Computed values

## cubic rhenium trioxide
PBEsol with the coupling to phonons results
Sommerfeld coefficient: 2.40 mJ/(mol K²)
measured: Sommerfeld coefficient 2.8 mJ/(mol K²) (below 4 K, by quasi-adiabatic calorimetry, on a single crystal)

## fcc lanthanum (#225)
PBEsol with the coupling to phonons results
remark: relaxed again to a volume 9% smaller than its try's
Sommerfeld coefficient: 17.79 mJ/(mol K²)
measured: Sommerfeld coefficient 11.3 mJ/(mol K²) (β)

## Ca₂InN (#63)
PBEsol with the coupling to phonons results
Sommerfeld coefficient: 4.98 mJ/(mol K²)
measured: Sommerfeld coefficient 4.24 mJ/(mol K²) (below 1.2 K, from the heat capacity, on a polycrystal)

## cubic zirconium mononitride
PBEsol with the coupling to phonons results
Sommerfeld coefficient: 2.58 mJ/(mol K²)
measured: Sommerfeld coefficient 2.66 mJ/(mol K²) (B1, low-temperature specific heat)

## TiNb₃ (#71)
PBEsol with the coupling to phonons results
Sommerfeld coefficient: 35.51 mJ/(mol K²)
measured: Ti0.25Nb0.75 (alloy, Im-3m): Sommerfeld coefficient 10.4 mJ/(mol K²) (normal state, low-temperature specific heat)

## TlBi₂ (#191)
PBEsol with the coupling to phonons results
Sommerfeld coefficient: 7.30 mJ/(mol K²)
measured: Sommerfeld coefficient 8.64 mJ/(mol K²) (below 4 K, by relaxation calorimetry, on a polycrystal)

## rock-salt niobium monocarbide
PBEsol with the coupling to phonons results
Sommerfeld coefficient: 3.02 mJ/(mol K²)
measured: Sommerfeld coefficient 3 mJ/(mol K²) (from the normal state's heat capacity, on a pressed powder)